DFT results

Compound  Space group  System  measured  Method  Remark  Result
Mg2Al2S5  P-3m1, trigonal  Al interstitial  -  r2SCAN+rVV10 with HSE06 band edges  further charges may be stable  (+1/+3) level relative to the valence band maximum 1.45 eV; (+1/+3) level's depth below the conduction band minimum 1.48 eV
BaInSn6  Amm2, orthorhombic  -  -  r²SCAN  -  zz component of the Ba electric-field-gradient tensor in its principal axis system -2.69 ×10²¹ V/m²; asymmetry parameter of the electric field gradient at Ba 0.27; size of the Ba NMR quadrupolar coupling C_Q 15.4 MHz; highest NQR transition frequency for Ba 7.77 MHz; zz component of the In electric-field-gradient tensor in its principal axis system -4.44 ×10²¹ V/m²; asymmetry parameter of the electric field gradient at In 0.69
ullmannite-type PdSbTe  -  -  -  phonons alone in r2SCAN, at 300 K  -  r2SCAN electron mean free path at 300 K 8.0 nm
Zn5SSe4  I-4  -  -  PBEsol+D3(BJ)  -  m_e* 0.11 mₑ
Tl2HgSbS4  C2, monoclinic  -  -  r2SCAN+rVV10  -  N(E_F) including spin-orbit coupling 0.31 per eV per atom
Zr2PdGa2  P4/mbm, tetragonal  -  -  r²SCAN  -  Zr 4d partial density of states at the Fermi level per eV per Zr atom 0.70; Pd 4d partial density of states at the Fermi level per eV per Pd atom 0.17; Ga 4s partial density of states at the Fermi level per eV per Ga atom 0.019; Ga 4p partial density of states at the Fermi level per eV per Ga atom 0.16
P-4m2 Si3Ge(110) [diamond structure (100)] on P63mc ZnO(11-20)  -  -  -  r2SCAN+rVV10 with HSE06 band edges  -  VBO (film − the substrate) 2.18 eV; CBO (film − the substrate) 0.49 eV
Sc2MgPd  P4/mmm, tetragonal  -  -  r²SCAN  -  width of the hyperbolic frequency range 0.00 eV; average interband ε₂ between 800 and 2500 nm 34
Ac3NpN4  Pmn21  -  -  r²SCAN  -  Ac 6d partial density of states at the Fermi level per eV per Ac atom 0.017; Ac 5f partial density of states at the Fermi level per eV per Ac atom 0.007; Np 6d partial density of states at the Fermi level per eV per Np atom 0.085; Np 5f partial density of states at the Fermi level per eV per Np atom 0.81; N 2p partial density of states at the Fermi level per eV per N atom 0.006
Ca3Al2O6  R3, rhombohedral  -  Ca3Al2O6 (Pm-3m): volume 13.43 Å³/atom (diffraction)  HSE  -  V/N 13.8 A^3/atom
BiGa2Al3As6  P3m1, trigonal  -  -  PET-OMat-S (machine-learned potential)  -  c11 98.24 GPa; c12 37.20 GPa; c13 30.22 GPa; c33 111.1 GPa; c44 -125.3 GPa
Ba4Cu3Al  Pmm2, orthorhombic  -  -  r²SCAN  -  color coordinate L* 78; color coordinate a* -3; CIELAB yellow-blue coordinate b* 10; C* (CIELAB color) 10
tetragonal Cu2S(102) surface  -  -  -  r²SCAN  -  VBM depth below vacuum 4.58 eV
Hf3Cu4Ga4  Immm  -  -  r²SCAN  -  NN Cu–Ga separation 2.40 angstrom; NN Hf–Ga separation 2.79 angstrom; NN Hf–Cu separation 2.87 angstrom
CuCrHfS4  P2, monoclinic  -  -  r²SCAN  -  Néel temperature T_N 46 K; mean-field critical temperature 88 K; Curie–Weiss temperature 64 K; magnon band width 23 meV; highest magnon speed 3.0 km s⁻¹; min. magnon speed 0.92 km s⁻¹
CuSbS3  R-3, rhombohedral  Sb-on-Cu antisite defect  -  r2SCAN+rVV10 with HSE06 band edges  further charges may be stable  (+1/+2) level relative to the valence band maximum 0.83 eV; (+1/+2) level's depth below the conduction band minimum 0.04 eV; (0/+1) level relative to the valence band maximum 0.86 eV; (0/+1) level's depth below the conduction band minimum 0.01 eV